{"compound": "SrGe2O5", "space_group": "Cmce", "method": "r²SCAN", "me* [m_0]": 0.32}
{"compound": "V2Ru5Ge", "space_group": "Pbam", "method": "r²SCAN", "principal component of the electric field gradient at the vanadium site [×10²¹ V/m²]": -2.17, "asymmetry parameter η of the V EFG tensor": 0.84, "modulus of the vanadium nuclear quadrupole coupling e²Qq/h [MHz]": 2.72, "position of the highest-frequency peak in the vanadium NQR spectrum [MHz]": 0.539, "principal component of the electric field gradient at the germanium site [×10²¹ V/m²]": 5.58, "asymmetry parameter η of the Ge EFG tensor": 0.08}
{"compound": "F4 Li2 O1 V1", "space_group": "Cc", "method": "r²SCAN+U", "local magnetic moment on V [Bohr magnetons]": 0.74, "local magnetic moment on O [Bohr magnetons]": -0.10}
{"compound": "Be1 K1 S3 Sc1", "space_group": "Cmcm", "method": "r²SCAN", "hull distance [meV atom⁻¹]": 11, "cohesive energy per atom [eV atom⁻¹]": 4.67, "mass per unit volume [g cm⁻³]": 2.46}
{"compound": "Sc4IrBi2", "space_group": "I4/mcm", "method": "r²SCAN", "calculated Eg [eV]": 0.0}
{"compound": "Ag1 Bi1 Sr2", "space_group": "Fm-3m", "method": "HSE", "calculated Eg [eV]": 0.0}
{"compound": "Cl3 I1 Pd1 Tl2", "space_group": "Amm2", "method": "r²SCAN+rVV10", "hull distance [meV atom⁻¹]": 37, "cohesive energy per atom [eV atom⁻¹]": 2.96, "mass per unit volume [g cm⁻³]": 5.64, "heat of formation with spin-orbit effects included [eV atom⁻¹]": -0.833}
{"compound": "Cr1 O4 Sb1", "space_group": "Cmmm", "system": "start: r²SCAN", "method": "spin-polarised G0W0 from r²SCAN (with r²SCAN+U's spin-orbit coupling added)", "r2SCAN+G0W0 band gap with SOC [eV]": 2.66, "energy separation between spin-up and spin-down conduction band minima from single-shot GW on r2SCAN with SOC [eV]": 0.00, "onset of unoccupied d states measured from the conduction band bottom (G0W0+SOC, r2SCAN starting point) [eV]": 0.02}
{"compound": "Cs1 Ho1 K2 O8 P2", "space_group": "P-3m1", "system": "p-type conduction", "method": "r²SCAN + spin-orbit coupling", "remark": "The holes are so heavy that they may hop rather than move in bands, which the calculation assumes", "900 K Seebeck coefficient when doped to 1e+18 carriers per cubic centimeter [μV/K]": 867, "900 K Seebeck coefficient when doped to 1e+19 carriers per cubic centimeter [μV/K]": 669, "900 K Seebeck coefficient when doped to 1e+20 carriers per cubic centimeter [μV/K]": 470, "900 K Seebeck coefficient when doped to 1e+21 carriers per cubic centimeter [μV/K]": 271}
{"compound": "I4/mcm TiSb2(110) on I41/amd ZrSiO4(110)", "method": "r²SCAN+rVV10", "shortest interatomic distance across the interface [Å]": 2.01, "interface dipole potential step ΔV [eV]": 0.15}
{"compound": "Ag8 Au4 Ge1", "space_group": "Pm", "method": "r²SCAN", "worst-axis resistivity scaling figure of merit ρ0 × λ [×10⁻¹⁶ Ω m²]": 20.1}
{"compound": "O8 Ta3", "space_group": "Pmma", "method": "SevenNet-l3i5 (machine-learned potential)", "V/N [Å^3/atom]": 14, "experimental value": "volume = 13.02 Å³/atom (diffraction)"}
{"compound": "Si16.1Al14.7Zr5O64.2 glass", "method": "r²SCAN+rVV10", "remark": "a learned potential made the glass", "dens. [g cm⁻³]": 3.03}
{"compound": "Ba1 Pd1", "space_group": "Cmcm", "method": "r²SCAN", "reflectance (λ = 450 nm) [%]": 39, "reflectance (λ = 550 nm) [%]": 43, "reflectance (λ = 633 nm) [%]": 42, "reflectance (λ = 650 nm) [%]": 42}
{"compound": "Ba3LuRuIrO9", "space_group": "P63mc", "method": "r²SCAN", "V/N [Å^3/atom]": 14}
{"compound": "LuRh", "space_group": "Pm-3m", "method": "r²SCAN", "electronic DOS at the Fermi energy [per eV per atom]": 0.32}
{"compound": "Ca3 O8 Ta2", "space_group": "I41/a", "method": "HSE", "calculated Eg^dir [eV]": 5.89, "calculated electronic band gap Eg with SOC included [eV]": 5.86, "mass per unit volume [g cm⁻³]": 5.91, "energy above the lowest-energy combination of other phases [meV atom⁻¹]": 19}
{"compound": "P3 Se2 Te1 Y6", "space_group": "C2/m", "method": "r²SCAN", "mean atoms-in-molecules (AIM) basin volume for Y [Å3]": 15.7, "mean atoms-in-molecules (AIM) basin volume for P [Å3]": 31.1, "mean atoms-in-molecules (AIM) basin volume for Te [Å3]": 38.0, "mean atoms-in-molecules (AIM) basin volume for Se [Å3]": 33.1}
{"compound": "B1 O2 Se1 Y1", "space_group": "Cmc21", "method": "r²SCAN", "principal component of the electric field gradient at the selenium site [×10²¹ V/m²]": -2.62, "asymmetry parameter η of the Se EFG tensor": 0.57}
{"compound": "β-PrZnPO", "space_group": "R-3m", "method": "r²SCAN", "principal component of the electric field gradient at the oxygen site [×10²¹ V/m²]": -1.13, "asymmetry parameter η of the O EFG tensor": 0.00, "modulus of the oxygen nuclear quadrupole coupling e²Qq/h [MHz]": 0.702, "position of the highest-frequency peak in the oxygen NQR spectrum [MHz]": 0.211}
{"compound": "hexagonal antiperovskite Ba3SbN", "space_group": "P63/mmc", "method": "r²SCAN+rVV10 with HSE06 band edges", "p-type pinning level above the valence band edge [eV]": 0.20, "n-type doping limit below the CBM [eV]": -0.39}
{"compound": "Mg9 Ni4 Y11", "space_group": "Cmmm", "method": "r²SCAN", "principal component of the electric field gradient at the nickel site [×10²¹ V/m²]": 5.27, "asymmetry parameter η of the Ni EFG tensor": 0.69, "modulus of the nickel nuclear quadrupole coupling e²Qq/h [MHz]": 20.7, "position of the highest-frequency peak in the nickel NQR spectrum [MHz]": 11.1}
{"compound": "Co3 Mn1 Na3 O8", "space_group": "R-3m", "method": "r²SCAN+U", "calculated Eg [eV]": 2.5}
{"compound": "Cd1 Hg1 Mg2 Te6 Zn2", "space_group": "P2", "system": "under biaxial strain of +2.4% in the (001) plane, other dimensions fixed", "method": "r²SCAN", "calculated Eg [eV]": 0.6}
{"compound": "Ni1 Sc2", "space_group": "P-62m", "method": "r²SCAN", "worst-axis resistivity scaling figure of merit ρ0 × λ [×10⁻¹⁶ Ω m²]": 41.1}
{"compound": "spinel Ni2GeO4(100) surface", "system": "a half layer of Ni2O4 termination above Ge", "method": "r²SCAN+U", "surface formation energy [J/m^2]": 1.7}
{"compound": "La1 Ni2 Si1", "space_group": "P63/mmc", "method": "r²SCAN", "bulk modulus B0 [GPa]": 112}
{"compound": "Br4 Na1 U1", "space_group": "C2/m", "method": "r²SCAN+rVV10", "me* [m_0]": 1.20}
{"compound": "Rb3Mg2PaO6", "space_group": "C2/m", "method": "r²SCAN", "nearest-neighbour Mg–O distance [Å]": 2.20, "nearest-neighbour Pa–O distance [Å]": 2.20, "nearest-neighbour Rb–O distance [Å]": 2.83}
{"compound": "Mg2HfZrN4", "space_group": "P2/m", "method": "PET-MAD-S 1.6 (machine-learned potential)", "V/N [Å^3/atom]": 11}
{"compound": "CdTi4SnC2", "space_group": "P-6m2", "method": "PET-OMat-S (machine-learned potential)", "shear modulus (VRH average) [GPa]": 70.28, "Hill-averaged Young's modulus [GPa]": 176.5, "elastic stiffness coefficient c11 [GPa]": 241.7, "elastic stiffness coefficient c12 [GPa]": 74.47, "elastic stiffness coefficient c13 [GPa]": 56.33, "elastic stiffness coefficient c33 [GPa]": 227.8}
{"compound": "Ca1 Pd1 Pt2 Si2", "space_group": "P-3m1", "method": "r²SCAN", "Ca 3d PDOS at EF (states/eV/Ca atom)": 0.30, "Pd 4d PDOS at EF (states/eV/Pd atom)": 0.22, "Pt 5d PDOS at EF (states/eV/Pt atom)": 0.21, "Si 3p PDOS at EF (states/eV/Si atom)": 0.37}